Simulation summary

Crystal & Symmetry & Case & Method & Volume [Å³ per atom] & expt. \\
\hline
Mg3Ag2Zn2P4 & P-3m1 & - & DFT (r2SCAN) & 18 & - \\
Ti3Cu4 & I4/mmm & - & DFT (PBEsol) & 13 & volume = 13.86 Å³/atom (diffraction) \\
Pb2ScBiO6 & Fm-3m, #225 & - & DFT (PBEsol) & 14 & - \\
K2HfSe3 & Cmc21, #36 & - & r2SCAN+rVV10 & 32 & - \\
Rb3I2Br & Immm, #71 & - & r2SCAN+rVV10 & 46 & - \\
Cs2Mg3SnAs4 & Cm, #8 & - & r2SCAN+rVV10 & 30 & - \\
Pd5Cu3 & P4/mmm & - & r2SCAN+SOC & 14 & - \\
Mn5Ge3 & C2/c, #15 & - & DFT (r2SCAN) & 15 & - \\
Ca8HfTi7Te8O48 & P312, #149 & - & HSEsol & 13 & - \\
RbNaCdO2 & C2/m, #12 & - & DFT (PBEsol) & 18 & - \\
zinc monoarsenide (ZnAs) & Pbca, #61 & under an applied pressure of 4 GPa & PET-OMat-S (machine-learned potential) & 19 & ZnAs (Pbca) at ambient pressure: volume = 19.49 Å³/atom (300 K, diffraction) \\
In2CdF4 & I4/mmm, #139 & biaxially strained by +1.2% in the (001) plane & rVV10 & 18 & - \\
EuGe2-type calcium disilicide & P-3m1, #164 & - & DFT (r2SCAN) & 21 & volume = 22.25 Å³/atom (diffraction) \\
Ti4FeRh & P4/mmm, #123 & - & DFT (r2SCAN) & 15 & - \\
Zr4Te5Se & C2/m & - & r2SCAN+rVV10 & 27 & - \\
tantala (Ta2O5) & Pmmn, #59 & uniaxially strained by -1.5% along [010] & DFT (PBEsol) & 14 & unstrained Ta2O5 (Pmmm): volume = 12.73 Å³/atom (diffraction) \\
La2RuPN & P4/nmm & - & DFT (r2SCAN) & 20 & - \\
Hf4N3 & R3m, #160 & - & DFT (r2SCAN) & 13 & - \\
copper niobate (CuNb2O6) & P-1, #2 & - & r2SCAN+U & 12 & CuNb2O6 (Pbcn): volume = 11.26 Å³/atom (diffraction) \\
SrMg2Ag2 & I4/mmm, #139 & - & DFT (r2SCAN) & 25 & - \\
tantalum tetrafluoride (TaF4) & I4/mmm, #139 & - & optB86b-vdW & 13 & - \\
AgBTeS & Cc, #9 & - & DFT (r2SCAN) & 20 & - \\
Li2Sn2BrCl5 & P1, #1 & - & r2SCAN+rVV10 & 25 & - \\
MnNi2Al3 & P4/mmm, #123 & - & DFT (PBEsol) & 12 & - \\
Ba2LaTaO6 & P21/c & - & hybrid DFT (HSE06) & 16 & - \\
cadmium germanium nitride (CdGeN2) & Pna21, #33 & - & r2SCAN+rVV10 & 13 & - \\
RbMnAuCl6 & C2, #5 & - & r2SCAN+U+rVV10 & 30 & - \\
La2CoSn & R3m, #160 & - & hybrid DFT (HSE06) & 27 & - \\
GaAs0.745P0.255 & F-43m, #216 & random mixed crystal & DFT (r2SCAN) & 22 & - \\
TiO2 & C2/m & - & r2SCANh & 12 & TiO2 (P42/mnm): volume = 10.41 Å³/atom (diffraction) \\
Xe & P63/mmc & -2.4% biaxial strain in the (0001) plane & DFT (LDA) & 48 & - \\
Al2NP & P-4m2, #115 & - & PET-OMAD-S (machine-learned potential) & 15 & - \\